In experiments on LiH3O2 (C2/m), the volume is 7.59 Å³/atom (diffraction).
Task: estimate the rev-vdW-DF2 result for LiH₃O₂ [#12].
Answer: volume per atom 7.5 A^3/atom

Task: estimate the DFT-PBEsol result for MgZnYSi₂ [#47].
Answer: volume per atom 18.2 A^3/atom

Q: What does DFT (r2SCAN) give for RaPb2BrF5 [P4/nmm]?
A: The volume per atom is 19.7 A^3/atom.

As measured, unstrained Ti2O3 (R-3c) has a volume of 10.53 Å³/atom (diffraction).
Task: estimate the PET-OMat-S (machine-learned potential) result for corundum-type Ti2O3 [R-3c] (+1.5% uniaxial strain along [1-100]).
Answer: volume per atom 10.6 A^3/atom

Q: What does DFT-PBEsol give for LuGaCO [#166]?
A: The volume per atom is 12.9 A^3/atom.

Q: What does DFT-PBEsol give for LiHg₂GaTe₄ [#82]?
A: The volume per atom is 31.6 A^3/atom.

Task: estimate the r2SCAN+U result for Fe8V7O24 [R3].
Answer: volume per atom 10.3 A^3/atom

Task: estimate the DFT (r2SCAN) result for Ca2Au3Al2 [Cmcm].
Answer: volume per atom 21.3 A^3/atom

Task: estimate the HISS result for VPt₂Ag [#123].
Answer: volume per atom 14.9 A^3/atom

Q: What does DFT (r2SCAN) give for La₄Al₂S [#12]?
A: The volume per atom is 30.6 A^3/atom.

Task: estimate the DFT (r2SCAN) result for Sr₂Zn₂GeSi [#187].
Answer: volume per atom 24.1 A^3/atom

Q: What does DFT (r2SCAN) give for TaW₄ [#87]?
A: The volume per atom is 16.2 A^3/atom.

Q: What does r2SCAN+U give for ZnNiF₄ [#65]?
A: The volume per atom is 11.3 A^3/atom.

Q: What does PET-OMat-S (machine-learned potential) give for V₈Zn [#139] (under uniaxial strain of +0.5% in the [100] direction)?
A: The volume per atom is 13.6 A^3/atom.

Task: estimate the DFT (r2SCAN) result for LiScZr₁₅O₃₁ [#1].
Answer: volume per atom 11.8 A^3/atom

Q: What does DFT (r2SCAN) give for VMo5Cr4 [P4/mmm]?
A: The volume per atom is 13.8 A^3/atom.

Task: estimate the r2SCAN+rVV10 result for Bi₆GeTe₁₀ [#166].
Answer: volume per atom 34.0 A^3/atom

When unstrained HfB2 (P6/mmm) is measured, the volume is 9.90 Å³/atom (diffraction).
Task: estimate the hybrid DFT (HSE06) result for AlB2-type hafnium diboride (under uniaxial strain of -1.5% in the [112̄0] direction).
Answer: volume per atom 9.8 A^3/atom

Q: What does PET-OMat-S (machine-learned potential) give for RhCo₃ [#221]?
A: The volume per atom is 11.9 A^3/atom.

When unstrained Y2Ge2O7 (P41212) is measured, the volume is 13.02 Å³/atom (diffraction).
Task: estimate the PBEsol+SOC result for Y2Ge2O7 [C2/m] (+2% biaxial strain in the (001) plane).
Answer: volume per atom 14.2 A^3/atom

Q: What does DFT-PBEsol give for Ti₃IrCuIn₃ [#174]?
A: The volume per atom is 17.2 A^3/atom.

Task: estimate the SOGGA result for Pd₃SnSe₅ [#146].
Answer: volume per atom 19.3 A^3/atom

Task: estimate the r2SCAN+rVV10 result for RbDyZnTe3 [Cmcm].
Answer: volume per atom 33.6 A^3/atom

Q: What does DFT-PBEsol give for VGa [#63] (-1.5% (001) biaxial strain)?
A: The volume per atom is 13.5 A^3/atom.